| composition | cell volume V [Å³], experimental |
|---|---|
| In2Sb2H16C4Se7N2 (C2/c, Z = 4, 296 K, diffraction) | 2094 |
| In2VO5 (orthorhombic, Pnma, 32 atoms per cell, 290 K, powder x-ray diffraction) | 371.3 |
| Sr2NF (Fd-3m, Z = 16, single crystal, single-crystal X-ray diffraction) | 1248 |
| H3C2NO (Pc, 28 atoms per cell, 100 K, diffraction) | 268.8 |
| RbCrF5 (Pmc21, Z = 4, 200 K, diffraction structure determination) | 429.7 |
| ZnTe (zincblende, F-43m, 8 atoms per cell, 300 K) | 225.9 |
| SrFe12O19 (P63/mmc, 64 atoms per cell) | 686.3 |
| NaBrO3 (P213, Z = 4, 295 K) | 301.7 |
| YbB12 (Fm-3m, Z = 4, 130 K, diffraction) | 414.9 |
| NiCO3 (calcite type, R-3c, hexagonal axes, Z = 6) | 271.4 |
| LaBGeO5 (stillwellite type, P31, 24 atoms per cell) | 293.6 |
| BPO4 (high-cristobalite type, I-4, 12 atoms per cell, X-ray diffraction) | 124.6 |
| NaCrGe2O6 (C2/c, Z = 4, 295 K, diffraction) | 456.5 |
| YAsO4 (zircon, I41/amd, 24 atoms per cell) | 310 |
| FeSb (NiAs type, P63/mmc, 4 atoms per cell) | 73.23 |
| InTeO3F (P21/c, 24 atoms per cell, 293 K, diffraction) | 344.3 |
| Sr2CdAs2 (Cmc21, 20 atoms per cell, single crystal, single-crystal X-ray diffraction) | 570.3 |
| V3Si (cubic, Pm-3n, Z = 2, single crystal, 293 K, plastically deformed under 10%, 24.9 at% Si, Kossel X-ray diffraction) | 105.5 |
| BaLiSbS3 (Pbam, Z = 8, 293 K, diffraction) | 1247 |
| Eu(MgAs)2 (P-3m1, Z = 1, X-ray diffraction) | 122.4 |
| TiIr (P4/mmm, 2 atoms per cell, diffraction) | 29.48 |
| Ca (fcc, Fm-3m, 4 atoms per cell, X-ray diffraction) | 171.9 |
| C9H10N2OS (P21, Z = 2, 100 K, diffraction) | 467.1 |
| SmRu2 (Fd-3m, Z = 8, diffraction) | 435.5 |